Computed values

Within r²SCAN, a self-trapped electron in Sc4C3 in I-43d (remark: no self-trapped carrier was found) is found to have a trapping energy of 0.00 eV. Ti<sub>2</sub>AlN in R3m, rhombohedral was studied in r²SCAN, where its resistivity at 300 K equals 18.0 μΩ cm. As measured, Ti2AlN (P63/mmc) has a resistivity of 39 μΩ cm (295 K).